Crystal & Symmetry & System & Theory & Remark & Result & experimental value \\
\hline
cubic Au(100) deposited on monoclinic Li3TaO4(001), coincidence cell 2 & - & - & r²SCAN+rVV10 & - & shortest distance across 2.48 Å; interface dipole 1.08 eV & - \\
monoclinic ZnSb2O6 (zinc antimonate) & C2/m, monoclinic & pressure: 15 GPa & GGA-PBEsol & - & calculated band gap 0.63 eV & ZnSb2O6 (P42/mnm) at ambient pressure: band gap 3.35 eV (powder, UV-vis diffuse reflectance) \\
VNiPd14 & P4/mmm & - & r²SCAN + spin-orbit coupling & - & orbital moments (spins along c, V) -0.006 μB; orbital moments (spins along c, Ni) 0.076 μB; orbital moments (spins along a, V) 0.008 μB; orbital moments (spins along a, Ni) 0.101 μB & - \\
crystalline Nb3TaC4 in contact with a-HfO2, with 4.5 interfacial O atoms per nm² & - & - & r2SCAN meta-GGA & a learned potential made the glass; this method failed its lab check & effective work function 3.905 eV & - \\
monoclinic Sc3Ag2Sn4 intermetallic & C2/m, monoclinic & - & r2SCAN meta-GGA & - & elastic constant (C11) 70.9 GPa; elastic constant (C12) 39.1 GPa; elastic constant (C13) 50.5 GPa; elastic constant (C22) 115 GPa; elastic constant (C23) 75.4 GPa; elastic constant (C33) 101 GPa & - \\
CsRbMnBr4 & P21/m & - & r²SCAN+U+rVV10 & - & energy above hull 28 meV/atom; density 3.87 g/cm³ & - \\
Ta2Se/1L MoTe2 & - & - & r²SCAN+rVV10 with HSE06 band edges & this method failed a lab check: a barrier's change between two contacts, against spectra & electron barrier 0.306 eV; hole barrier 1.07 eV & - \\
rhombohedral GeI6K2O18 & R-3, rhombohedral & - & r2SCAN meta-GGA & - & energy above hull 0.0 meV/atom; cohesive energy 3.10 eV/atom; density 4.86 g/cm³; formation energy with spin-orbit coupling -0.709 eV/atom & - \\
tetragonal AsLa2P3Pd4 & P-4m2, tetragonal & - & r2SCAN meta-GGA & - & reflectance (450 nm) 43 %; reflectance (550 nm) 44 %; reflectance (633 nm) 41 %; reflectance (650 nm) 42 % & - \\
triclinic Hf15O32Si & P1, triclinic & (01-1) facet & r2SCAN meta-GGA & - & surface energy 1.33 J/m² & - \\
Ca4Bi2Te & I-42d & - & r²SCAN+rVV10 & - & rms displacement along one axis at 298 K (Ca) 0.114 Å; rms displacement along one axis at 298 K (Bi) 0.099 Å; rms displacement along one axis at 298 K (Te) 0.107 Å & - \\
rhombohedral MgSeTeZn & R3m, rhombohedral & - & PBEsol on HSE06 bands + spin-orbit coupling & doubtful & electron mobility at 300 K (mean over directions) 570.8 cm²/(V s); electron mobility at 300 K (in the basal plane) 575.0 cm²/(V s); electron mobility at 300 K (along c) 562.5 cm²/(V s); electron mobility at 300 K (in the strained plane, on average) 575.0 cm²/(V s); electron mobility at 300 K (normal to the strained plane) 562.5 cm²/(V s); hole mobility at 300 K (mean over directions) 108.3 cm²/(V s) & - \\